Simulation summary

Calculations on rock-salt HfN in Fm-3m (+3% biaxial strain in the (001) plane) with DFT-PBE yield a volume of 12.2 A^3/atom. As measured, unstrained HfN (Fm-3m) has a volume of 11.53 Å³/atom (diffraction).

With DFT (r2SCAN), we obtain for Rb2NaRhF6 in Fm-3m a volume of 15.1 A^3/atom. Measurements on it find a volume of 15.31 Å³/atom (diffraction).

With DFT-PBEsol, we obtain for CsCl-type IrGa in Pm-3m a volume of 13.8 A^3/atom. Experiment gives it a volume of 13.55 Å³/atom (diffraction).

Calculations on A15 trichromium silicide with DFT (r2SCAN) yield a volume of 11.5 A^3/atom. In experiments on Cr3Si (Pm-3n), the volume is 11.81 Å³/atom (diffraction).

With DFT (r2SCAN), we obtain for B2 YMg a volume of 27.8 A^3/atom. Experimentally, it has a volume of 27.65 Å³/atom (diffraction).

Calculations on TaIr in Pmma with DFT-PBE yield a volume of 16.2 A^3/atom.

With Tersoff (force field), we obtain for diamond-cubic germanium in Fd-3m, #227 (ε_biax = +0.75% in the (001) plane) a volume of 22.9 A^3/atom. Experimentally, unstrained Ge (Fd-3m) has a volume of 22.63 Å³/atom (diffraction).

With r2SCAN+rVV10, we obtain for tetragonal platinum(II) oxide a volume of 12.7 A^3/atom. In experiments on it, the volume is 12.34 Å³/atom (diffraction).

With DFT (r2SCAN), we obtain for Al12Sr8O21Te2 in Cm, #8 a volume of 18.6 A^3/atom.

Calculations on calcium silicon nitride in I-42d, #122 with DFT-PBE yield a volume of 12.2 A^3/atom. Measurements on CaSiN2 (Pbca) find a volume of 12.11 Å³/atom (150 K, diffraction).

Calculations on LiMnAlF7 in Cc with r2SCAN+U yield a volume of 10.5 A^3/atom.

Calculations on ruthenium diphosphide in Immm, #71 with vdW-DF yield a volume of 16.0 A^3/atom. As measured, RuP2 (Pnnm) has a volume of 14.42 Å³/atom (diffraction).

With DFT (r2SCAN), we obtain for BeO in Pnnm a volume of 6.9 A^3/atom. Measurements on BeO (P63mc) find a volume of 6.90 Å³/atom (diffraction).

Calculations on HgMgS2 in P-4m2, #115 (ε_biax = -1% in the (001) plane) with DFT (r2SCAN) yield a volume of 24.1 A^3/atom.

With PET-MAD-S 1.6+D3(BJ) (machine-learned potential), we obtain for wurtzite zinc oxide (under 2.5 GPa pressure) a volume of 11.5 A^3/atom. When ZnO (P63mc) at ambient pressure is measured, the volume is 11.90 Å³/atom (293 K, diffraction).

Calculations on A15 GaNb3 with DFT (r2SCAN) yield a volume of 17.2 A^3/atom. In experiments on it, the volume is 17.21 Å³/atom (diffraction).

With DFT (r2SCAN), we obtain for lithium beryllium silicate in Pmn2_1, #31 a volume of 8.7 A^3/atom. In the lab, Li2BeSiO4 (Pc) shows a volume of 8.88 Å³/atom (diffraction).

Calculations on Co6MgSc4Ge6 in Im-3m, #229 with DFT (r2SCAN) yield a volume of 15.0 A^3/atom.

With DFT-PBE, we obtain for GaKCs2F6 in Fm-3m, #225 a volume of 19.2 A^3/atom.

With r2SCANh, we obtain for Mg2SnP2Te in P3 a volume of 27.5 A^3/atom.

Calculations on IrMn in Pnma, #62 with DFT (r2SCAN) yield a volume of 13.7 A^3/atom. Measurements on IrMn (P4/mmm) find a volume of 13.53 Å³/atom (diffraction).

Calculations on FeKSe2 in C2/c, #15 with DFT-PBEsol yield a volume of 25.7 A^3/atom.

Calculations on MnU4N5 in Immm with DFT (r2SCAN) yield a volume of 13.8 A^3/atom.

With DFT-PBEsol, we obtain for TiSiC2 in P3m1, #156 (ε_[1-100] = +2%, uniaxial) a volume of 11.5 A^3/atom.